With PET-OMat-S (machine-learned potential), we obtain for BaAg2As2 [I4/mmm, #139] (at the lattice parameters of BaPd2As2) a wavenumber of the lowest-lying optical phonon at the Brillouin zone centre (negative if imaginary) of -44.63 1/cm.

With GGA-PBEsol, we obtain for Ge7C [Pmn21, #31] an isotropic shear modulus μ (Hill approximation) of 50.16 GPa, a Hill-averaged Young's modulus of 124.3 GPa, a polycrystalline Poisson's ratio ν (Hill average) of 0.239, a Vickers hardness predicted by an empirical model of 7.574 GPa, a longitudinal wave velocity of the polycrystalline aggregate of 5.168 km s⁻¹ and a polycrystalline shear wave velocity of 3.028 km s⁻¹.

With r²SCAN, we obtain for β-SrSi2 [I41/amd, #141] an E_form of -0.41 eV per atom. In the lab, it shows a formation enthalpy of -120.9 kJ/mol, or -0.4177 eV/atom (298 K, Knudsen effusion mass spectrometry and weight loss).

Calculations on YCu [R-3m, #166] with GGA-PBE yield a calculated energy band gap of 0.00 eV. In the lab, YCu (B2 (CsCl type), Pm-3m) shows a band gap of 0 eV (a metal, no gap).